DFT results

Sr2BaBN3 (#123) by MACE-MPA-0 (machine-learned potential) -> enthalpy of formation -0.9 eV atom⁻¹
Se2S (#5) by r2SCAN+rVV10 and r2SCAN (remark: signs depend on the cell's orientation) -> d34 11.0 pC/N, d36 -6.1 pC/N
ordered W0.875Mo0.125Se2 (#187), conduction electrons by r2SCAN + SOC (remark: The undoped crystal's own electrons and holes change the coefficient by 10 μV/K or more up to 10¹⁸ per cm³ at 900 K, and the second set's often at heavier doping and lower temperature too. Those values hang on the gap, and on giving electrons and holes the same relaxation time. r2SCAN usually makes a gap too narrow. HSE06 gives these bands a gap of 1.40 eV) -> thermoelectric power at 600 K and a carrier density of 1e+18 cm⁻³ -669 μV/K, thermoelectric power at 600 K and a carrier density of 1e+19 cm⁻³ -471 μV/K, thermoelectric power at 600 K and a carrier density of 1e+20 cm⁻³ -277 μV/K, thermoelectric power at 600 K and a carrier density of 1e+21 cm⁻³ -115 μV/K
CuSc3N2S2 (P-4m2), on the lattice of CuIn3N2S2 by MACE-MPA-0 (machine-learned potential) -> lowest optical phonon frequency at Γ (imaginary shown as negative) 49.91 cm^-1
Cd7(SH)S6Cl(001) surface (#11) by HSE06, as a correction to r2SCAN+rVV10 -> surface IP (HSE06) 6.51 eV, electron affinity χ of the lowest-energy surface calculated with HSE06 4.09 eV
HfNb2TiO8 (P2/m) by PBEsol+DMFT -> maximum PM-phase persistent d-shell moment 0.858 Bohr magnetons, largest instantaneous d-electron local moment 1.386 Bohr magnetons, quasiparticle mass enhancement 1/Z 2.557
lead germanide (PbGe7) (#146) by DFT-PBEsol -> elastic stiffness c33 111.0 GPa, elastic stiffness c44 30.64 GPa, ν_VRH 0.254, polycrystalline longitudinal elastic wave velocity vl 3.666 km s⁻¹, polycrystalline shear wave velocity 2.106 km s⁻¹, θD from the mean sound velocity 246.9 K
PdNiSn4 intermetallic (#123), P = 2 GPa by DFT (r2SCAN) (remark: without LO-TO splitting) -> highest optical phonon frequency at Γ 180 cm^-1
CaNi2Cu intermetallic (#160) by DFT (r2SCAN) -> ωp 4.77 eV, root-mean-square Fermi velocity 5.42 ×10⁵ m/s, electrical resistivity times electron MFP 12.8 ×10⁻¹⁶ Ω m², minimum unscreened plasma frequency 3.20 eV, maximum plasma frequency 5.39 eV, ρλ product along the best axis 9.98 ×10⁻¹⁶ Ω m²
Ca2N (Fd-3m) by DFT (r2SCAN) -> enthalpy of formation -0.9 eV atom⁻¹
Ti3Ta intermetallic (#63) by DFT (r2SCAN) -> ε2^inter(3 eV) 19, ε2^inter(5 eV) 9.4
Rb3RhH6 (Fm-3m), -2.4% uniaxial strain along [110], other dimensions held by HSE06+BSE -> refractive index at 589 nm including excitonic effects 2.004
beta-K2CO3 by DFT (r2SCAN) -> energy offset between the first and second valence bands 0.00 eV
lithium rhodium oxide (Li5Rh3O8) (#2) by r2SCAN + SOC -> magnetocrystalline anisotropy constant 4.31 MJ/m³, magnetic anisotropy energy (MAE) 1.3 meV per magnetic atom, magnetization due to electron spin 0.16 T
LaSeCl(101) surface (#62), outermost layer Cl, subsurface La by r2SCAN+rVV10 -> surface formation energy 0.7 J m⁻²
ordered Hg0.5Zn0.5Se (#8), [11-20] axis strained uniaxially by -0.75% by BEEF-vdW -> calculated band-gap energy 0.0 eV
cerium nickel silicide (CeNi9Si2) (#141) by DFT (r2SCAN) -> maximum ρλ over the transport axes 31.6 ×10⁻¹⁶ Ω m²
ordered GaSb0.75As0.25 (#215), calcium in an interstitial position by a hydrogen-like model (on r2SCAN+rVV10's band mass) (remark: a hydrogen-like estimate) -> donor transition level below the conduction band minimum 0.01 eV, distance of the deepest charge transition level from the closer band edge 0.04 eV
Cs2NbI4Cl2 (#139) by r2SCAN+rVV10 -> in-plane (ab) hole effective mass 4.7 mₑ, effective mass of holes in the c direction 18 mₑ
titanium copper silicide (Ti2CuSi4) (#63) by DFT (r2SCAN) -> D(EF) 0.31 per eV per atom
rubidium lanthanum tungsten oxide (RbLaW2O8) (#12) by r2SCAN shifted to the HSE06 gap -> direct absorption onset at α = 1 μm⁻¹ 5.28 eV, calculated absorption onset relative to the band gap 0.07 eV, direct absorption onset at α = 10 μm⁻¹ 5.45 eV, α_direct at λ = 589 nm 0.00 per μm, photovoltaic efficiency limit of a 0.5 μm film from direct optical transitions 0.0 %
manganese iron germanide (MnFeGe) (#59), (001)-plane biaxial strain: +0.8% by optB88-vdW -> magnetic moment 1.6 μ_B/atom
barium strontium mercury oxide (Ba2SrHgO4) (#10) by PET-OMat-S (machine-learned potential) -> volume 20 A^3/atom
Sr3MgPtO6 (R-3c), Sr vacancy, in the growth that favours it most by r2SCAN with HSE06 band edges (remark: further charges may be stable) -> defect formation energy at the valence band maximum (q = -1) 3.73 eV, defect formation energy at the valence band maximum (q = -2) 4.89 eV
scandium iridium carbide (Sc3IrC4) (#12) by DFT (r2SCAN) -> G 132 GPa, modulus of elasticity in tension 325 GPa, transverse contraction ratio 0.23, D_calc 6.71 g/cm3, modulus of hydrostatic compression 199 GPa, elastic anisotropy index Aᵁ 0.09
Cs2BaCdHgS4 (Cm) by AM05 (remark: doubtful: it includes the strain energy of another functional's geometry) -> enthalpy of formation -1.0 eV atom⁻¹
CuO (P42/mmc), -2.4% uniaxial strain along [100], other dimensions held by hybrid DFT (HSE06) (remark: without LO-TO splitting) -> highest optical phonon frequency at Γ 538 cm^-1; vs experiment: unstrained CuO (monoclinic tenorite, C2/c): highest zone-centre phonon = 633.5 cm⁻¹ (powder, in situ Raman)
hcp Ca by PET-OMAD-S (machine-learned potential) -> θD from the mean sound velocity 213.3 K; vs experiment: Ca (fcc, Fm-3m): Debye temperature = 230 K
SrCaMgSbP (#36), at 300 kelvin by r2SCAN+rVV10 -> phonon thermal conductivity in the a direction inside one 100 nm grain 3.0 W/m-K, single-grain lattice thermal conductivity κl (b axis, 100 nm grain) 1.4 W/m-K, intragrain lattice thermal conductivity along c for a grain size of 100 nm 1.7 W/m-K
SrHfSi3O9 (#188), fluorine-on-oxygen substitution, position 12l, fractional coordinates 0.09, 0.39, 0.12, optimal growth conditions for incorporating the defect by r2SCAN with HSE06 band edges -> defect formation enthalpy with the Fermi energy at midgap 0.41 eV
ordered Ga0.5Al0.5P (#115) by MS2 -> volume 21 A^3/atom
scandium gold germanide (Sc2AuGe) (#11) by DFT (r2SCAN) -> absolute value of the nuclear quadrupole coupling constant of germanium 2.37 MHz, highest-frequency Ge NQR line 0.363 MHz